r²SCAN+rVV10 predicts that Zn$_{2}$Sn$_{2}$As$_{3}$P in C2 (temp. 300 K) has a κ$_{L}$ along a of 19 W/(m K), a lattice thermal conductivity along the b axis of 19 W/(m K) and a lattice thermal conductivity κ$_{l}$ in the c direction of 18 W/(m K). Experimentally, ZnSnP0.5As1.5 (alloy, I-42d) has a thermal conductivity of 2.8 W/(m K) (300 K, flash thermal diffusivity). r2SCAN gives Sc$_{3}$PSe$_{2}$ in Immm an absorptive part of the interband relative permittivity at 0.5 eV of 17, an absorptive part of the interband relative permittivity at 0.75 eV of 7.2, an absorptive part of the interband relative permittivity at 1 eV of 9.0, an absorptive part of the interband relative permittivity at 1.25 eV of 8.0, an absorptive part of the interband relative permittivity at 1.5 eV of 4.2 and an absorptive part of the interband relative permittivity at 2 eV of 3.3. r²SCAN+rVV10 predicts that Sr$_{2}$Pd$_{2}$Bi$_{3}$ in Cmcm has an optical absorption per unit volume of a small spherical particle in water between 400 and 700 nm of 21 μm²/μm³ and an optical absorption per unit volume of a small spherical particle in water between 700 and 1350 nm of 6.9 μm²/μm³. r²SCAN+rVV10 gives Ag$_{2}$WS$_{4}$ in I-42m (+2% uniaxial deformation along [100]) a lowest zone-centre optic mode frequency (negative when imaginary) of 47.27 cm-1. r2SCAN gives BaNbF6 in C2/m, #12 a Curie–Weiss θ of -0.57 K. r²SCAN+rVV10 shifted to the HSE06 gap predicts that C$_{11}$H$_{9}$NO$_{2}$Se in P-1 has an energy at which direct absorption first reaches 1 per micrometre of 4.94 eV, a calculated excess of the optical onset over the energy gap of 0.09 eV, an energy at which direct absorption first reaches 10 per micrometre of 5.39 eV, a direct contribution to the absorption coefficient at 589 nm of 0.00 per μm and a limiting efficiency of a 0.5-micrometre-thick solar cell based on the direct absorption spectrum of 0.0 %. r²SCAN with HSE06 band edges gives Cl on O's site in Y4Zr3O12 in P-1 (site 2i at 0.41 0.58 0.18, in the growth that favours it most) a formation energy with the Fermi level at midgap of 0.94 eV. PBEsol predicts that ZnTaVO$_{6}$ in P1 (+3% (001) biaxial strain, out-of-plane dimension fixed) has a lowest zone-centre optic mode frequency (negative when imaginary) of 59.67 cm-1, a relative permittivity ε$_{r}$ (electronic contribution, averaged over directions) of 3.887 and a mean long-wavelength refractive index of 1.972. r2SCAN predicts that ScRe2O6 in P21/c has a surface energy for the energetically favored orientation and termination of 0.93 J m⁻² and an electron work function for the energetically most favorable surface orientation and termination of 6.73 eV. r2SCAN gives Li$_{2}$HgSiC$_{2}$ in I-42d a V/N of 10.8 Å3/atom. r2SCAN gives Mn$_{3}$Al$_{2}$B$_{2}$ in Cmmm a d ln μ/d ln V of the magnetic moment μ of 1.41 and a bulk modulus B of 113 GPa. LDA predicts that Zr$_{2}$Ta$_{2}$Pt$_{4}$SiGe$_{3}$ in Pm (periodic 1/1 multilayer) has an electronic DOS in a window of about ±0.4 eV centered on the Fermi energy of 0.483 states/eV per atom. r2SCAN predicts that La$_{3}$RhO$_{6}$(14-50) in R-3 (top layer LaO$_{2}$, then LaRhO$_{2}$, from the bulk band edges) has a surface electron affinity (EA) of 1.86 eV. r2SCAN predicts that orthorhombic perovskite PrInO$_{3}$ has a single-axis rms displacement u$_{rms}$ (Pr, 0 K) of 0.033 Å, a single-axis rms displacement u$_{rms}$ (In, 0 K) of 0.032 Å and a single-axis rms displacement u$_{rms}$ (O, 0 K) of 0.058 Å. r²SCAN+rVV10 gives the (101) surface of La2Te in I4/mmm (ending in half a plane of La over La and La and, on the other side, ending in half a plane of La over Te) an average surface formation energy of 0.97 J m⁻² and an average isotropic surface stress (positive = tensile) of 1.1 N/m. HSE06 gives a copper interstitial in AlN glass (site-averaged) (remark: this method missed its lab check in oxides; a learned potential made the glass; only 1 of 6 sites gave a value) a vertical CTL (+2 → +3) vs. VBM of -0.86 eV, a vertical charge transition level below the CBM, charge +2 to +3 of 4.35 eV, a vertical CTL (+1 → 0) vs. VBM of 3.57 eV and a vertical charge transition level below the CBM, charge +1 to 0 of -0.10 eV. r2SCAN gives Mn2CrGe in F-43m a Mn 3d projected DOS at the Fermi level (states/eV per Mn atom) of 0.47, a Cr 3d projected DOS at the Fermi level (states/eV per Cr atom) of 0.38, a Ge 4s projected DOS at the Fermi level (states/eV per Ge atom) of 0.019 and a Ge 4p projected DOS at the Fermi level (states/eV per Ge atom) of 0.20. r²SCAN+rVV10 gives bilayer IrTe$_{2}$ a perpendicular interlayer spring constant per unit area (k$_{⊥}$) of 117.4 GPa/nm, an interlayer shear force constant per unit area of 45.4 GPa/nm and a vertical distance between the layers' facing surface atoms of 2.677 Å. r2SCAN gives MgCoIrGa in F-43m a R(450 nm) of 53 %, a R(550 nm) of 61 %, a R(633 nm) of 65 % and a R(650 nm) of 65 %. HSE06 predicts that Ba$_{2}$HfOS$_{3}$ in Immm has a V/N of 24.0 Å3/atom. CAM-B3LYP gives In$_{6}$WO$_{12}$ in R-3 a calculated E$_{g}$ (direct) of 6.832 eV. r²SCAN + spin-orbit coupling gives TlInF$_{4}$ in C2/c a r²SCAN bandgap including SOC of 3.31 eV. PBEsol gives La$_{2}$Cr$_{2}$C$_{3}$ in C2/m (using the La$_{2}$Mo$_{2}$C$_{3}$ cell parameters) an electronic DOS in a window of about ±0.2 eV centered on the Fermi energy of 0.849 states/eV per atom. r²SCAN with HSE06 band edges predicts that substitutional nitrogen on the selenium site in BiRuSe in P2$_{1}$/c has a (+/0) charge transition level above the VBM of 0.58 eV, a donor ionization energy (+/0) of 0.36 eV, an acceptor ionization energy (0/−) of 0.65 eV and a (0/−) charge transition level below the CBM of 0.29 eV. r²SCAN+U gives Ni$_{3}$(AsO$_{4}$)$_{2}$ in P-1 a vibrational free energy at 50 K of 73 meV/atom, a vibrational free energy at 100 K of 72 meV/atom, a vibrational free energy at 200 K of 64 meV/atom, a vibrational free energy at 298 K of 49 meV/atom, a vibrational free energy at 600 K of -33 meV/atom and a vibrational free energy at 1000 K of -195 meV/atom. r²SCAN+rVV10 gives Na$_{3}$CePu$_{3}$S$_{8}$ in R-3m a NN Ce–S separation of 2.74 Å, a NN Pu–S separation of 2.79 Å and a NN Na–S separation of 2.92 Å. r²SCAN+rVV10 shifted to the HSE06 gap predicts that KZnSbS$_{3}$ in P2$_{1}$/m has a refractive index extrapolated to infinite wavelength of 2.45, an ε$_{∞}$ of 5.99, a refractive index at 589 nm of 2.66, an optical anisotropy Δn in the long-wavelength limit of 0.398, a double refraction for 589 nm light of 0.562 and an energy at which direct absorption first reaches 1 per micrometre of 2.73 eV. r2SCAN predicts that SrMgSi in Pnma has an electron effective mass m* of 0.31 m0. r²SCAN+rVV10 gives BaMn$_{2}$Sb$_{2}$ in I4/mmm an in-plane electron effective mass m*$_{ab}$ of 0.27 m0 and an effective electron mass in the c direction of 0.97 m0. r²SCAN+rVV10 gives HfNiAs$_{2}$ in P-3m1 a density ρ of 9.70 g/cc, an energy relative to competing phases of 47 meV/atom, a cohesive energy of 5.15 eV per atom and a Fermi-level density of states of 0.51 per eV per atom. strained cells' levels (r²SCAN, without spin-orbit coupling) predicts that AgZn2GaS4 in I-42m has a valence-band deformation potential of 1.8 eV. r2SCAN gives Ba$_{10}$Y$_{5}$Cu$_{15}$O$_{34}$ in P-1 a V/N of 13.6 Å3/atom.